compound, source, unit cell volume
"KAsO2 (Pbcm, Z = 4, crystal structure determination)", measured, "288.4 Å³, or 18.03 Å³ per atom"
"CaCO3 (R-3c, hexagonal axes, 30 atoms per cell, 298 K, diffraction)", measured, "368.7 Å³, or 12.29 Å³ per atom"
"C12H14Cl4N2O2U (P-1, 35 atoms per cell, 298 K, diffraction)", measured, "438.1 Å³, or 12.52 Å³ per atom"
"Ba3ZnRu2O9 (P63/mmc, Z = 2, neutron powder diffraction at 5 or 2 K)", measured, "405.4 Å³, or 13.51 Å³ per atom"
"LiIrF6 (R-3, hexagonal axes, 24 atoms per cell, 299 K, synchrotron powder XRD)", measured, "302.3 Å³, or 12.60 Å³ per atom"
"K3CrO8 (tetragonal, I-42m, Z = 2)", measured, "343.1 Å³, or 14.30 Å³ per atom"
"YV2Al20 (cubic CeCr2Al20 type, Fd-3m, Z = 8, powder X-ray diffraction)", measured, "3073 Å³, or 16.70 Å³ per atom"
"EuClF (P4/nmm, 6 atoms per cell)", measured, "118.2 Å³, or 19.71 Å³ per atom"
"MnCr2S4 (Fd-3m, Z = 8, diffraction)", measured, "1033 Å³, or 18.45 Å³ per atom"
"CePdIn (Fe2P type, P-62m, 9 atoms per cell)", measured, "209.3 Å³, or 23.26 Å³ per atom"
"MnAl6 (Cmcm, 28 atoms per cell)", measured, "435.3 Å³, or 15.55 Å³ per atom"
"TaC (Fm-3m, 8 atoms per cell, X-ray diffraction)", measured, "87.82 Å³, or 10.98 Å³ per atom"
"CeSnPd (Pna21, 12 atoms per cell, diffraction)", measured, "282.4 Å³, or 23.53 Å³ per atom"
"CaCuSi4O10 (P4/ncc, 64 atoms per cell, diffraction)", measured, "811.4 Å³, or 12.68 Å³ per atom"
"Ag2Te (P21/c, Z = 4, 295 K, diffraction)", measured, "271 Å³, or 22.58 Å³ per atom"
"PrIrP (I41md, Z = 4, X-ray diffraction)", measured, "235.2 Å³, or 19.60 Å³ per atom"